DFT results

compound	symmetry	case	method	volume [Å³/atom]	lab value
aluminium	-	-1.2% [111] uniaxial strain	OFR2	15.8	unstrained Al (Fm-3m): volume = 16.41 Å³/atom (diffraction)
Tl8SeI3Cl3	R-3m	-	r2SCAN+rVV10	38.4	-
GaHf3C	Cmcm	-	r2SCAN	16.9	-
Mn2CaN3	Cmcm	-	r2SCAN	12.8	-
CsNdCdTe3	Cmcm	-	r2SCAN+rVV10	38.3	volume = 38.20 Å³/atom (293 K, diffraction)
MgSrS2O8	R-3	-	MACE-MPA-0 (machine-learned potential)	12.3	-
half-Heusler MgLiP	F-43m	-	r2SCAN	17.9	-
Mg7Ca2	R-3m	-	r2SCAN	27.1	-